DFT results

C₆H₄BaN₂O₅ in P1̄, no. 2, electron carriers; r2SCAN with spin–orbit coupling (remark: The electrons are so heavy that they may hop rather than move in bands, which the calculation assumes); thermoelectric power (TEP) at 300 K with doping of 1e+18 per cubic centimetre -713 μV K⁻¹; thermoelectric power (TEP) at 300 K with doping of 1e+19 per cubic centimetre -515 μV K⁻¹; thermoelectric power (TEP) at 300 K with doping of 1e+20 per cubic centimetre -317 μV K⁻¹; thermoelectric power (TEP) at 300 K with doping of 1e+21 per cubic centimetre -124 μV K⁻¹
TaAl in I41/amd; r2SCAN; unit cell dimension a 3.931 Å; lattice parameter c 8.623 Å; ρ 10.37 g cm⁻³; average distance from each atom to its closest neighbor 2.779 Å; separation of the closest pair of atoms 2.779 Å
antifluorite dipotassium monosulfide; PET-OMAD-S (machine-learned potential); cell volume per atom 33 Å3/atom; vs observed: volume 33.65 Å³/atom (diffraction)
zinc-blende boron monoarsenide in F4̄3m, no. 216, interstitial Sb diffusion, +1 charge state; HSE06; E_mig for 3D diffusion 3.21 eV
sodium yttrium uranium telluride (Na₂Y₂UTe₆) in C2/m, no. 12; r2SCAN+rVV10; conduction-band density-of-states effective mass 5.5 mₑ; effective DOS N_c (T = 300 K) 3.2e+20 cm⁻³; energy separation to the next conduction band of the same spin 0.07 eV; hole effective mass m_p* 2.7 mₑ; valence band DOS mass 4.1 mₑ; effective valence band density of states (300 K) 2.1e+20 cm⁻³
zirconium titanium nitride (Zr₂TiN₂) in R3̄m, no. 166; r2SCAN; shear elastic modulus 86 GPa; elastic modulus 224 GPa
KCuZrSe3 in Cmcm; r2SCAN; second-order elastic constant C44 8.5 GPa; second-order elastic constant C55 30.0 GPa; second-order elastic constant C66 21.3 GPa
Li2MgTi3Sb2Te3 in P63mc; r2SCAN; E_f -0.8 eV per atom
C₁₀H₁₄O₄Pt in P1̄, no. 2, biaxially strained by -0.8% in the (001) plane; DD-RSH-CAM; calculated bandgap 5.5 eV
a-GeTeS (atomic ratio Ge:Te:S = 24:48:28); r2SCAN (remark: a learned potential made the glass); static relative permittivity ε_r 14.424
Y₃Ru intermetallic in Pnma, no. 62; r2SCAN; energy below which phonons contribute half of the electrical resistivity at 77 K 9.7 meV
V3Mn8Ga in P3m1; r2SCAN; ⟨V_Bader⟩(V) 12.1 Å³; ⟨V_Bader⟩(Mn) 13.4 Å³; ⟨V_Bader⟩(Ga) 15.6 Å³
Nb₂Pd₂Pt intermetallic in Immm, no. 71; r2SCAN; g(E_F) 0.66 per eV per atom
Au₃GeSb₂ in I4/mmm, no. 139; r2SCAN; g(E_F) 0.44 per eV per atom
CsIrSe2 in P-3m1, on the lattice of CsIrS2; PBEsol; calculated E_g (direct) 1.166 eV
LiCrV(PO₄)₂F₂ in P1, no. 1; r2SCAN+U; cell volume per atom 11 Å3/atom